formula	space group	case	functional	remark	result	observed
KTlO	Cm	-	r2SCAN	-	ρ 5.99 g/cm^3; energy relative to the most stable decomposition products 32 meV atom⁻¹; atomisation energy per atom 3.00 eV atom⁻¹	-
cubic Laves phase HfMo2	-	-	PBE	-	theoretical bandgap energy 0.00 eV	HfMo2 (hP24 (Ni2Mn type), P63/mmc): band gap 0 eV (a metal, no gap)
Ca2Cu2Cl	P63/mmc	-	r2SCAN+rVV10	-	ρ 3.59 g/cm^3; energy relative to the most stable decomposition products 31 meV atom⁻¹; atomisation energy per atom 3.67 eV atom⁻¹; Fermi-level density of states 0.37 per eV per atom	-
NaAu	Fd-3m	-	LDA	-	DOS within ~0.2 eV of EF 0.294 states/eV per atom; average band velocity magnitude at EF 7.993 10⁵ m/s	-
ordered In0.5Ga0.5Se0.5Te0.5	P3m1	isolated sheet, 3-layer-thick film	PBE+D3(BJ)	-	cleavage energy Ecl 0.38 J/m²	-
Li2Fe3O5	P-1	-	r2SCAN	-	ρ 4.77 g/cm^3; atomisation energy per atom 4.92 eV atom⁻¹; Fermi-level density of states 0.06 per eV per atom	-
B3 MgTe	-	-	LDA	-	K0 39 GPa	-
BaSrIr4	F-43m	-	PBE	-	V/N 20.0 A^3/atom	-
hcp Mg	P63/mmc	-	PBE	-	ΘD (elastic) 383.7 K	Debye temperature 330 K (hcp, 298 K, calorimetric)
CsCl-type TiRe	-	-	LDA	-	V/N 14.3 A^3/atom	volume 15.16 Å³/atom (diffraction)
Ba(XeF2)5(AsF6)2	Fmmm	-	HSE06	-	magnetic moment per atom 0.00 μ_B/atom	-
C4H2S4	P1	-	rev-vdW-DF2	-	magnetic moment per atom 0.00 μ_B/atom	-
K4Co3FeO8	P-4	-	r2SCAN+U	-	largest local moment 3.66 μ_B; magnetic polarization J 0.05 T; FM stabilisation energy against the most favourable competing order -305 meV per magnetic atom	-
rock-salt NbC	Fm-3m	-	PBE	without LO-TO splitting	maximum zone-center phonon frequency (no LO-TO splitting) 518 cm⁻¹	zone-centre TO phonon 17 THz (zone-centre optical mode, TO and LO not distinguished)
NdTaO4	P21/c	-	r2SCAN	-	formation energy from the elements -3.48 eV atom⁻¹	-
Li6PdI8	Fm-3m	-	r2SCAN+rVV10	-	magnetic moment per atom 0.00 μ_B/atom	-
(001) IrPt4 surface	I4/m	film thickness 3.9 Å	LDA	-	work function φ 6.03 eV	-
HoThAsS	P4/mmm	-	r2SCAN	4f levels left out	theoretical bandgap energy 0.00 eV	-
Zr2Te	P4/nmm	-	PBEsol with the coupling to phonons	-	electronic heat capacity coefficient γel 2.29 mJ/(mol K²)	-
3R-LaCuO2	-	-	PET-OMAD-S (machine-learned potential)	-	K0 115 GPa	bulk modulus 154 GPa (delafossite, powder, 298 K, 3rd-order Birch-Murnaghan fit, high-pressure XRD)
Ti2Ga	P63/mmc	-	LDA	-	DOS within ~0.2 eV of EF 1.112 states/eV per atom	-
FeF2	Cm	-	PBE	-	ρ 3.77 g/cm^3; energy relative to the most stable decomposition products 132 meV atom⁻¹; atomisation energy per atom 4.23 eV atom⁻¹	FeF2 (P42/mnm): cohesive energy 4.29 eV per atom (heats of formation); FeF2 (rutile, P42/mnm): density 4.28 g/cm³
CeB6	Pm-3m	-	r2SCAN	-	largest local moment 0.95 μ_B; abs((N_↑ − N_↓)/(N_↑ + N_↓)) at EF 0.0 %	ordered moment 0.7 μB (CaB6 type, for Ce, 1.3 K)
BiAsO4	I41/a	-	PBEsol	-	electron Fröhlich coupling constant α 2.00; large electron polaron binding energy 101.2 meV; dimensionless Fröhlich parameter α (holes) 2.66; Fröhlich polaron binding energy for holes 136.6 meV; high-frequency dielectric constant ε∞ used in the polaron model 5.55; static dielectric constant used in the polaron calculation 29.7	-